Simulation summary

1. ThYSbTe (space group R3m, No. 160): r2SCAN net magnetic moment μ 0.00 μ_B/atom
2. ScSr2P2Cl (space group P-3m1, No. 164), non-spin-polarized: r2SCAN calculated density 3.45 g/cm^3, cohesion energy 4.39 eV per atom
3. P4S13 (space group P1, No. 1): r2SCAN+D4 enthalpy of formation -0.09 eV per atom
4. strontium iridium oxide (SrIr2O6) (space group P21/m, No. 11): PBE mean atomic volume 13.7 Å³ per atom
5. rock-salt LuS: r2SCAN resistivity ρ at 300 K 27.1 micro-ohm cm
6. Zr3Pd3Ga2Te (space group P3m1): r2SCAN net magnetic moment μ 0.00 μ_B/atom
7. La4GeBr5 (space group C2/m, No. 12), wavelength: 633, thickness: 10: r2SCAN+rVV10 lowest plasma energy E_p over electric-field directions 0.91 eV, R at 633 nm 18 %, plasmonic figure of merit −ε′/ε″ at 633 nm 0.00, L* 50, CIE a* -2, b* -2
8. antifluorite Li2Se (space group Fm-3m, No. 225): AM05 mean atomic volume 17.9 Å³ per atom; vs experiment: volume 18.05 Å³/atom (diffraction)
9. silver manganese chloride (AgMnCl3) (space group R32, No. 155): HSE06 calculated bandgap 3.97 eV
10. Sr2GaSbO6 (space group I4/m): HSE06 calculated E_g (direct) 3.24 eV
11. beta-HgS, (110) face, thickness t = 16.6 Å: LAK surface electron affinity 5.16 eV
12. tantalum zirconium titanium nitride (TaZr2TiN4) (space group P4/mmm, No. 123): r2SCAN lowest optical phonon frequency at Γ (imaginary shown as negative) 126.6 cm⁻¹
13. A15 W3Si: PET-OMAD-S (machine-learned potential) v_L (polycrystal) 5.200 km/s, transverse elastic wave velocity in the polycrystal 2.806 km/s, Debye temperature from elastic wave velocities 380.4 K
14. Ru-Pt-Be compound RuPtBe2 (space group Fm-3m, No. 225): r2SCAN mean interband contribution to Im ε between 800 and 2500 nm 19.7, mean absorption cross section per unit volume of a small sphere in water at wavelengths from 700 to 1350 nm 2.8 μm² per μm³, mean absorption cross section per unit volume of a small sphere in water at wavelengths from 400 to 700 nm 25.7 μm² per μm³
15. lithium barium phosphide (LiBaP) (space group P63/mmc, No. 194): HSE06 enthalpy of formation -1.05 eV per atom
16. zirconium vanadium nitride (ZrVN) (space group P4/nmm, No. 129): PET-OMAD-S (machine-learned potential) lowest optical phonon frequency at Γ (imaginary shown as negative) 157.8 cm⁻¹
17. TiSe2O6 (space group Pa-3, No. 205): HSE06, of the electrons alone, at long wavelengths birefringence δ 0.000, optical refractive index 1.931
18. RhAsS (space group Pmn21, No. 31): HSE06 electronic band gap at the HSE06 level 0.87 eV; vs experiment: RhAsS (phase not stated): band gap 1.2 eV
19. Mg2TeI2 (space group R-3m): derived from HSE06+D3 and from r2SCAN's bands fitted to HSE06's (with spin-orbit coupling) calculated band gap with SOC 2.04 eV
20. rock-salt NaCl (space group Fm-3m), at 2 GPa: PBEsol (remark: without LO-TO splitting) highest-frequency Γ mode without LO–TO splitting 200 cm⁻¹; vs experiment: NaCl (Fm-3m): highest zone-centre phonon 164 cm⁻¹ (film, far-infrared transmission)
21. TaSnS2 (space group P63/mmc), neutral S vacancy, 32-atom cell: PBE mean outward NN displacement Δr around the defect -0.088 Å, largest atomic shift in the host crystal 0.100 Å
22. Hf2N2Po (space group P63/mmc, No. 194): PBEsol net magnetic moment μ 0.00 μ_B/atom
23. potassium platinum silicide (KPt2Si) (space group P-3m1, No. 164): r2SCAN net magnetic moment μ 0.00 μ_B/atom
24. platinum sulfide (PtS) (space group P42/mmc, No. 131): PBE (remark: doubtful) hole effective mass (harmonic mean over directions) 0.433 mₑ
25. Li4(BH4)(NH2)3 (space group I213): HSE06 calculated bandgap 5.23 eV
26. CrVO3 (space group R32), start: r²SCAN: G0W0 from r2SCAN spin splitting of the conduction band edge (r2SCAN+G0W0) 0.00 eV, exchange splitting of the valence band maximum from G₀W₀ on top of r²SCAN 0.00 eV
27. silver subfluoride (Ag2F): PBE density of states within about 0.2 eV of the Fermi energy 0.128 states/eV per atom
28. AgI-IV: r2SCAN+D4 calculated density 6.13 g/cm^3, signed distance to the hull of all other phases (positive above) -84 meV/atom; vs experiment: AgI (phase not stated): density 5.7 g/cm³ (298 K)
29. Ga2SrGeO6 (space group C2/m, No. 12): r2SCAN mean atomic volume 13.0 Å³ per atom
30. CrTiO4 (space group Pmn21): r2SCAN mean atomic volume 9.9 Å³ per atom
31. Na-Pt-In-Pb compound NaPtInPb (space group F-43m, No. 216), (110) face, thickness t = 4.9 Å: LDA E_vac − E_F 3.33 eV
32. AlBNP (space group P3m1, No. 156): PET-OMAD-S (machine-learned potential) C44 69.01 GPa, polycrystalline Poisson's ratio ν (Hill average) 0.247, v_L (polycrystal) 10.00 km/s, transverse elastic wave velocity in the polycrystal 5.799 km/s, Debye temperature from elastic wave velocities 851.0 K